{"formula": "NiAl2O4", "sg": "Imma", "case": "neutral Al vacancy (4-fold site), 28-atom cell", "xc": "DFT-HSE06", "calculated max. energy gap near E_F [eV]": 1.471, "calculated energy of the lowest unoccupied state relative to the highest occupied state [eV]": 0.000, "total magnetic moment per cell [Bohr magnetons]": 5, "largest local magnetic moment (spin contribution) [Bohr magnetons]": 1.352, "measured": "undoped NiAl2O4 (spinel, Fd-3m): optical gap 3.34 eV (ceramic, 298 K, UV-Vis absorption)"}
{"formula": "monoclinic CsNbRb2Se3Te", "sg": "#8", "case": "+2% uniaxial deformation along [010]", "xc": "DFT-PBEsol", "minimum optical phonon frequency ω_min at the Γ point (imaginary modes negative) [1/cm]": 29.94}
{"formula": "monoclinic CaCo2La3O8", "sg": "#8", "xc": "r2SCAN+U shifted to the HSE06 gap", "long-wavelength limit of the optical refractive index n_∞": 2.46, "ε_∞": 6.07, "optical anisotropy Δn in the long-wavelength limit": 0.507, "birefringence value (Δn) at λ = 589 nm": 0.727, "direct absorption edge (α = 1 μm⁻¹) [eV]": 1.78}
{"formula": "orthorhombic AgMo4RuW2", "sg": "#47", "xc": "vdW-DF2", "calculated energy gap [eV]": 0.00}
{"formula": "chalcopyrite CdGeAs2", "sg": "I-42d", "xc": "DFT-HSE06", "calculated energy gap [eV]": 0.46, "measured": "band gap 0.53 eV"}
{"formula": "hexagonal CoGe2Ti6", "sg": "#189", "xc": "DFT-r2SCAN", "bare plasma frequency ω_pl [eV]": 2.32, "√⟨v_F²⟩ [×10⁵ m/s]": 2.16, "ρ_0 × λ [×10⁻¹⁶ Ω m²]": 22.5, "minimum plasma frequency [eV]": 1.69, "maximum plasma frequency [eV]": 3.24, "ρλ along the most favorable axis [×10⁻¹⁶ Ω m²]": 13.2}
{"formula": "hexagonal Ge2Ni6P", "sg": "#189", "xc": "DFT-r2SCAN", "imaginary part of the interband dielectric function at 0.5 eV": 16, "imaginary part of the interband dielectric function at 0.75 eV": 20, "imaginary part of the interband dielectric function at 1 eV": 29, "imaginary part of the interband dielectric function at 1.25 eV": 36, "imaginary part of the interband dielectric function at 1.5 eV": 38, "imaginary part of the interband dielectric function at 2 eV": 23}
{"formula": "BaMg2Sb2", "sg": "P-3m1", "case": "(0001) surface, ending in half a plane of Ba over Sb", "xc": "r2SCAN+rVV10", "remark": "The ionisation energy lies outside the usual range, so it may be wrong", "offset of the empty surface band minimum below the bulk CBM [eV]": 0.38, "direction-averaged surface stress (tensile positive) [N/m]": -0.1}
{"formula": "amorphous Ge47S29Te24", "xc": "r2SCAN+rVV10", "remark": "a learned potential made the glass; this method failed its lab check; its conductivities tend to be low", "k_AF (T = 300 K) [W/m·K]": 0.187, "D_th at 300 K [mm²/s]": 0.132}
{"formula": "rhombohedral InSc4Zn3", "sg": "#166", "xc": "DFT-r2SCAN", "R at λ = 450 nm [%]": 47, "R at λ = 550 nm [%]": 50, "R at λ = 633 nm [%]": 54, "R at λ = 650 nm [%]": 54}
{"formula": "rhombohedral Cd6S5Te", "sg": "#146", "xc": "DFT-HSE06", "calculated energy gap [eV]": 1.88}
{"formula": "tetragonal GeNi9Zr2", "sg": "#123", "xc": "DFT-r2SCAN", "electric field gradient V_zz at Zr [×10²¹ V/m²]": 0.82, "Zr-site field-gradient asymmetry parameter": 0.00, "unsigned quadrupole coupling constant (QCC) of Zr [MHz]": 3.48, "highest nuclear quadrupole resonance frequency of zirconium [MHz]": 1.04, "electric field gradient V_zz at Ge [×10²¹ V/m²]": 0.24, "Ge-site field-gradient asymmetry parameter": 0.00}
{"formula": "monoclinic O2S2Sc3", "sg": "#12", "xc": "DFT-r2SCAN", "CIELAB lightness L*": 36, "a*": 6, "CIELAB b* (+ yellow, − blue)": -10, "chroma C*": 12}
{"formula": "monoclinic C2CoPr", "sg": "#9", "xc": "DFT-r2SCAN", "modulus of rigidity [GPa]": 85.8, "Young's modulus of elasticity [GPa]": 219, "Poisson's ratio ν": 0.28, "crystallographic density D_x [g/cc]": 7.06, "bulk modulus (K) [GPa]": 164, "A_U": 0.21}
{"formula": "PtS", "sg": "P42/mmc", "xc": "rev-vdW-DF2", "mean atomic volume [A^3/atom]": 18.8, "measured": "volume 18.36 Å³/atom (diffraction)"}
{"formula": "tetragonal BaNpO4Rb", "sg": "#107", "xc": "r2SCAN+U", "n(Np 5f) per atom summed over filled states": 3.7, "occupied Np 5f band centre relative to the VBM [eV]": -1.63, "n(O 2p) per atom summed over filled states": 4.8, "occupied O 2p band centre relative to the VBM [eV]": -2.93}